- θ-Al2O3 (space group C2/m), N on O's site, site 4i at 0.5 0 0.76: r2SCAN with HSE06 band edges unpaired electron count at charge +1 0.00, unpaired electron count at charge 0 1, unpaired electron count at charge -1 0.00
- Ga15WSe40 (space group P1): DFT-HSE06 calculated electronic band gap 1.29 eV
- Pt₂GeBi₃ (space group Pm): r2SCAN+rVV10 Pt 5d partial density of states at the Fermi level per eV per Pt atom 0.13, Ge 4s partial density of states at the Fermi level per eV per Ge atom 0.048, Ge 4p partial density of states at the Fermi level per eV per Ge atom 0.26, Bi 6s partial density of states at the Fermi level per eV per Bi atom 0.028, Bi 6p partial density of states at the Fermi level per eV per Bi atom 0.32
- NaSrFeF6 (space group P212121): r2SCAN+U magnetic moment per atom 0.56 μB per atom
- parawollastonite (CaSiO3) (space group P21/c), N on O's site, site 4e at 0.27 0.12 0.39: r2SCAN with HSE06 band edges zero-phonon line for electron capture in charge state 0 3.82 eV, relaxation energy for electron capture in charge state 0 1.49 eV, mean phonon energy of the q → q − 1 electron-capture transition with q = 0 81 meV, lower-bound Huang-Rhys factor for capture of an electron by the defect with charge 0 18.4, photoluminescence peak energy for radiative recombination of a conduction-band electron with the defect in charge state 0 2.33 eV
- Li₂GeTeO₆ (space group R3): DFT-r2SCAN calculated electronic band gap 4.10 eV; vs experimental value: band gap 4.65 eV (powder, diffuse reflectance)
- Cu5Zn6 (space group Immm): DFT-r2SCAN interband contribution to ε2 at 0.5 eV 107, interband contribution to ε2 at 0.75 eV 47, interband contribution to ε2 at 1 eV 24, interband contribution to ε2 at 1.25 eV 13, interband contribution to ε2 at 1.5 eV 8.5, interband contribution to ε2 at 2 eV 4.3
- YAg3Te3 (space group R-3): r2SCAN and r2SCAN+rVV10 electronic contribution to the dielectric constant 10.1, ionic permittivity 6.92, index of refraction (n) 3.18, n_max − n_min 0.235, reflectivity below the band gap 0.272, electronic polarizability 34.1 Å³ per formula unit
- AlSb(001)–Nb interface: r2SCAN with HSE06 band edges (remark: this method failed a lab check: a barrier's change between two contacts on one III–V crystal; this method failed a lab check: a barrier's change between two nitrides or other such compounds on Si or Ge) n-type Schottky barrier height 0.93 eV
- Y₂PdAl₃ (space group P6₃/mmc): DFT-r2SCAN B0 95 GPa
- NbW4S9Te (space group R3m): PBEsol+DMFT calculated electronic band gap 0.00 eV
- ScAuGe (space group P63mc), -1% uniaxial strain along [11-20]: MS-PBEl atomic volume 18.6 Å³ per atom; vs experimental value: unstrained ScAuGe (P63mc): volume 18.34 Å³/atom (diffraction)
- C6H10EuN3O11P2 (space group C2/c): r2SCAN+rVV10 formation energy relative to the convex hull 301 meV atom⁻¹, atomisation energy per atom 4.78 eV/atom, volumetric mass density 2.48 g/cm3
- PbZrO₄ (space group P2/c): DFT-r2SCAN atomic volume 13.2 Å³ per atom
- Pd₂P (space group Fm3̄m): DFT-r2SCAN dip position in the reflection spectrum 410 nm, reflectance at the dip minimum 25 %
- PdAuF₅ (space group P1̄): DFT-r2SCAN B0 37 GPa